Simulation summary

With optB86b-vdW, we obtain for Ba₄SnSiS₈ (space group No. 6) (remark: doubtful: it includes the strain energy of another functional's geometry) an enthalpy of formation of -1.72 eV per atom.
With r2SCAN+rVV10, we obtain for ordered SnSe₀.₅S₁.₅ (space group No. 166) a dE_g/dP of -177 meV/GPa, a theoretical band gap volume deformation potential of 4.26 eV, a theoretical direct-gap volume deformation potential aV of 4.64 eV and an incompressibility K of 24.1 GPa.
Calculations on Fe_Pt in K₃PtH₅ (space group No. 127) (1 in 4) with LDA (remark: doubtful: it includes the strain energy of another functional's geometry) yield a substitution energy of 3.28 eV.
Calculations on Mn₂GeTaSe₆ (space group No. 12) with r2SCAN+rVV10 (remark: the magnetic order is undecided) yield a magnetic moment of 0.12 μB/atom.
Calculations on Sr3SnOS4 (space group Pa-3) with r2SCAN yield an enthalpy of formation of -2.02 eV per atom.
With r2SCAN, we obtain for La₃Cu₃Ga₂ (space group No. 63) an enthalpy of formation of -0.39 eV per atom.
Calculations on BaIn2Ga2 (space group I4/mmm) (+3.6% biaxial strain in the (110) plane, other dimensions held) with r2SCAN (remark: without LO-TO splitting) yield a maximum zone-center phonon frequency (no LO-TO splitting) of 176 cm⁻¹.
Calculations on Sc_Ti in Ti₄Ir₇Si₆ (space group No. 229) (1 in 8) with LDA yield a density of electronic states g(E) within roughly 0.4 eV on either side of the Fermi level of 0.497 states/eV per atom.
Calculations on Sr₂Pd₃Al₄Ge (space group No. 115) with r2SCAN yield a Drude plasma frequency of 4.32 eV, a Fermi velocity vF (rms) of 5.25 ×10⁵ m/s, a λ × ρ0 of 15.1 ×10⁻¹⁶ Ω m², a minimum plasma frequency of 1.83 eV, a plasma frequency along the direction where it is highest of 5.13 eV and a ρλ along the most favorable axis of 10.8 ×10⁻¹⁶ Ω m².
With r2SCAN, we obtain for GaPSeS₃ (space group No. 1) a single-crystal elastic constant C11 of 49.5 GPa, a single-crystal elastic constant C12 of 1.5 GPa, a single-crystal elastic constant C13 of 25.1 GPa, a single-crystal elastic constant C22 of 43.6 GPa, a single-crystal elastic constant C23 of 24.0 GPa and a single-crystal elastic constant C33 of 46.5 GPa.
Calculations on LaCu₄Al (space group No. 65) with r2SCAN yield a bulk modulus of 104 GPa.
Calculations on In₂PuO₆ (space group No. 136) with r2SCAN yield a saturation magnetization of 0.19 T.
Calculations on Tl2BeSnF6 (space group P1) with r2SCAN yield an electron effective mass of 1.10 mₑ.
With r2SCAN, we obtain for CdO (space group Pm-3m) an occupation n_4d per Cd atom of 9.9, an occupied Cd 4d band center relative to the Fermi level of -7.59 eV, an occupation n_2p per O atom of 5.2 and an occupied O 2p band center relative to the Fermi level of -1.94 eV.
With r2SCAN shifted to the HSE06 gap, we obtain for K₂SbB₃O₈ (space group No. 14) a photon energy at which the direct absorption coefficient reaches 1 μm⁻¹ of 6.11 eV, a theoretical absorption onset relative to the band gap of 0.32 eV, a photon energy at which the direct absorption coefficient reaches 10 μm⁻¹ of 6.68 eV, a direct optical absorption coefficient α at λ = 589 nm of 0.00 per μm and a photovoltaic efficiency limit of a 0.5 μm film from direct optical transitions of 0.0 %.
With HSE06, we obtain for VPdS2 (space group P-6m2) an atomic volume of 15.6 Å³ per atom.
With HSE06@PBE, we obtain for Ga2TeSe (space group P63mc) (-0.8% biaxial strain in the (0001) plane) a theoretical minimum direct band gap of 1.250 eV. Experimentally, GaTe0.5Se0.5 (alloy, monoclinic, C2/m) has a band gap of 1.8 eV (nanostructure, photoluminescence).
With r2SCAN+rVV10, we obtain for BaAl (space group No. 166) an atomic volume of 41.8 Å³ per atom.
Calculations on rhombohedral LaWN₃ with r2SCAN yield a static dielectric constant ε0 of 73.5.
Calculations on Ir₂Te₂BrCl (space group No. 25) with r2SCAN+rVV10 yield an absorption cross section per particle volume (C_abs/V) for a small sphere immersed in water, 400 to 700 nm of 14 μm²/μm³ and an absorption cross section per particle volume (C_abs/V) for a small sphere immersed in water, 700 to 1350 nm of 2.1 μm²/μm³.
Calculations on fluorite-type CoSi2 (space group Fm-3m) (-1% uniaxial strain along [111]) with r2SCAN yield a density of electronic states g(E) within roughly 0.2 eV on either side of the Fermi level of 0.322 states/eV per atom, a Fermi velocity averaged over the Fermi surface of 7.853 10⁵ m/s, a direction-averaged Drude plasma frequency of 6.549 eV, an intraband plasma frequency ωp (E ∥ ab) of 6.527 eV, a ħω_p,c of 6.593 eV and a ρ × λ (directional average) of 9.376 10⁻¹⁶ Ω m². When unstrained CoSi2 (Fm-3m) is measured, the plasma energy is 5.8 eV (optical).
With r2SCAN+rVV10, we obtain for Bi₁₀Se₃ (space group No. 166) an atomic volume of 32.8 Å³ per atom.
Calculations on electrons in BaPd2P2 (space group P4/mmm) with r2SCAN + spin-orbit coupling (remark: The undoped crystal's own electrons and holes change the coefficient by 10 μV/K or more up to 10²¹ per cm³ at 300 K, up to 10²¹ at 600 K and up to 10²¹ at 900 K, and the second set's often at heavier doping and lower temperature too. Those values hang on the overlap, and on giving electrons and holes the same relaxation time. r2SCAN can close a real gap) yield a thermoelectric power (TEP) at 300 K with doping of 1e+18 per cubic centimetre of -1 uV/K, a thermoelectric power (TEP) at 300 K with doping of 1e+19 per cubic centimetre of -1 uV/K, a thermoelectric power (TEP) at 300 K with doping of 1e+20 per cubic centimetre of -1 uV/K and a thermoelectric power (TEP) at 300 K with doping of 1e+21 per cubic centimetre of 0 uV/K.
Calculations on CaAgBi (space group No. 186) with r2SCAN + spin-orbit coupling (remark: The undoped crystal's own electrons and holes change the coefficient by 10 μV/K or more up to 10²⁰ per cm³ at 300 K, up to 10²⁰ at 600 K and up to 10²⁰ at 900 K, and the second set's often at heavier doping and lower temperature too. Those values, of which some even have their sign reversed, hang on the overlap, and on giving electrons and holes the same relaxation time. r2SCAN can close a real gap. HSE06 gives these bands no gap) yield a ratio of electrical conductivity to relaxation time at 300 K without doping of 12 ×10¹⁸ per Ω m s, a ratio of electrical conductivity to relaxation time at 600 K without doping of 15 ×10¹⁸ per Ω m s and a ratio of electrical conductivity to relaxation time at 900 K without doping of 18 ×10¹⁸ per Ω m s.
Calculations on Mn₃TeO₈ (space group No. 1) with r2SCAN+U yield a magnetic moment of 0.00 μB/atom.
Calculations on CsLiPuSe₃ (space group No. 63) with r2SCAN+rVV10 yield an electron effective mass of 6.30 mₑ.
Calculations on Pt₇Cu (space group No. 225) with r2SCAN yield a single-crystal elastic constant C11 of 340 GPa, a single-crystal elastic constant C12 of 222 GPa and a single-crystal elastic constant C44 of 90.4 GPa.
With r2SCAN, we obtain for K₂Zn₃O₄ (space group No. 15) an occupation n_3p per K atom of 5.9, a normalized first moment of the occupied K 3p projected density of states about the VBM of -13.01 eV, an occupation n_3d per Zn atom of 9.9, a normalized first moment of the occupied Zn 3d projected density of states about the VBM of -4.80 eV, an occupation n_2p per O atom of 5.4 and a normalized first moment of the occupied O 2p projected density of states about the VBM of -2.30 eV.
Calculations on C_As in Cd₂GeSiAs₄ (space group No. 82) with HSE06 yield a (0/-) level relative to the valence band maximum of 0.02 eV and a (0/-) level's depth below the conduction band minimum of 0.99 eV.
With HSE06, we obtain for Mn₂CoSn (space group No. 216) (+2% biaxial strain in the (111) plane) an atomic volume of 15.8 Å³ per atom.
Calculations on F on Te's site in Cd2TeSe (space group I-42d) with r2SCAN+rVV10 with HSE06 band edges yield a (+/-) level relative to the valence band maximum of 1.29 eV and a (+/-) level's depth below the conduction band minimum of 0.18 eV.
Calculations on Ca2Rh5GaGe2 (space group P4/mbm) with r2SCAN yield a Vzz(Ca) of -2.57 ×10²¹ V/m², a ηQ(Ca) of 0.80, a magnitude of e²qQ/h at the Ca site of 2.54 MHz, a highest nuclear quadrupole resonance frequency of calcium of 0.506 MHz, a Vzz(Ga) of 4.10 ×10²¹ V/m² and a ηQ(Ga) of 0.00.